SbO2F (Cc, monoclinic), fluorine interstitial (F_{i}), Δμ from equilibrium with the host's decomposition products by r2SCAN with HSE06 band edges (remark: further charges may be stable) => formation energy at the VBM for charge state 0 3.05 eV, formation energy at the VBM for charge state -1 4.82 eV
Cr2Tl (I4/mmm) by DFT (PBEsol) => softest optical mode frequency at q = 0 (negative if unstable) 125.7 cm⁻¹
Mn5Si3O12 (I41/a) by r2SCAN+U => paramagnetic Curie–Weiss temperature 31 K
AgPdSb6 (C2/m, monoclinic) by r2SCAN+rVV10 => product of resistivity and electron mean free path along the least favourable axis 27.0 ×10⁻¹⁶ Ω m²
aluminium arsenate (AlAsO4) (P3121, trigonal), magnesium on the aluminum site (Mg_{Al}) by r2SCAN with HSE06 band edges (remark: further charges may be stable) => N_unpaired (q = 0) 1, N_unpaired (q = -1) 0.00
Rh2LaSi2N (I4/mmm, tetragonal), +3% (100) biaxial strain by DFT (r2SCAN) => softest optical mode frequency at q = 0 (negative if unstable) 96.90 cm⁻¹
D019 SnNi3 by revTPSS => computed energy band gap 0.00 eV; vs expt.: band gap 0 eV (a metal, no gap)
YIrZn11 (C2/m) by DFT (r2SCAN) => Drude plasma frequency 4.28 eV, Fermi velocity v_F (rms) 5.72 ×10⁵ m/s, ρλ 16.8 ×10⁻¹⁶ Ω m², ω_p,min 3.65 eV, highest plasma frequency ω_p in any direction 4.88 eV, best-axis ρλ 14.0 ×10⁻¹⁶ Ω m²
amorphous Sn0.58Zn0.42Ox by r2SCAN+rVV10 (remark: a learned potential made the glass) => mass density (ρ) 6.371 g/cm³, Young's modulus 120.788 GPa, cation coordination number (mean) 5.240, average bond length 2.041 Å, energy of formation ΔE_f -1.704 eV/atom
In6AlGa3P4As6 (Pm) by hybrid DFT (HSE06) => mean atomic volume 25.1 Å3/atom
GaAl2P2As (I-4m2) by DFT (LDA) (remark: doubtful: it includes the strain energy of another functional's geometry) => formation enthalpy -0.49 eV/atom
FeHf2 (Fd-3m, cubic) by DFT (r2SCAN) => mean Fe moment from partitioning the total spin moment 1.27 μB
Pd3MgO6 (Cmmm, orthorhombic) by DFT (r2SCAN) => bulk modulus B_0 195 GPa
Ti4GeSe8 (R-3m, rhombohedral) by DFT (r2SCAN) => magnetic moment 0.14 μB/atom
Sn2GaMg3 (C2/c, monoclinic) by DFT (r2SCAN) => ε_1 at 633 nm -22, imaginary part of the relative permittivity at 633 nm 35
CuCr2B2 (I-4m2, tetragonal) by DFT (r2SCAN) => bulk modulus B_0 213 GPa
PuUK2Te4 (P2/m, monoclinic) by hybrid DFT (HSE06) => computed energy band gap 0.83 eV
K3TiBr7 (Cm) by r2SCAN+rVV10 shifted to the HSE06 gap => computed excess of the optical onset over the energy gap 0.03 eV, photon energy hν at the 10 per micron onset of direct absorption 2.19 eV, η_max of an ideal 0.5 μm thick solar cell (direct transitions only) 21.5 %
Pd7Ni3 (C2/m, monoclinic), (11-2) surface plane, top layer Pd7Ni3, then Pd7Ni3 by DFT (r2SCAN) => scalar surface stress ½ Tr f (positive if tensile) 1.6 N/m
Y4N2Te3 (Pnnm) by r2SCANh => computed smallest direct gap 1.00 eV, computed band gap in the presence of spin-orbit coupling 0.97 eV, calculated density 5.45 g/cm³, energy relative to competing phases 85 meV/atom
GeAsSe (C2/m, monoclinic), absolute temperature 600 K by r2SCAN+rVV10 => median heat-carrier speed in the least thermally conductive direction 1.1 km/s, median phonon scattering time for heat-carrying modes in the direction of poorest heat conduction 12 ps
Ga2AuAgTe4 (I-4, tetragonal) by r2SCAN+rVV10 shifted to the HSE06 gap => long-wavelength limit of the optical refractive index n_∞ 3.34, ε_∞ 11.1, index of refraction at 589 nm 4.20, birefringence Δn at long wavelengths 0.010, birefringence at 589 nm 0.134, photon energy hν at the 1 per micron onset of direct absorption 0.90 eV
C8H5NO4 (Pna21, orthorhombic) by r2SCAN+rVV10 shifted to the HSE06 gap => long-wavelength limit of the optical refractive index n_∞ 1.82, ε_∞ 3.30, index of refraction at 589 nm 1.88, birefringence Δn at long wavelengths 0.342, birefringence at 589 nm 0.392, Abbe coefficient 16
Zn5Ni (P-62m, hexagonal) by DFT (r2SCAN) (remark: metallic, and in good metals electrons carry most of the heat) => B/G ratio 2.51, P-wave velocity V_P 4.73 km/s, transverse sound velocity 2.41 km/s, average acoustic velocity 2.70 km/s, T_Debye 342 K, lower limit of lattice thermal conductivity 0.96 W/(m·K)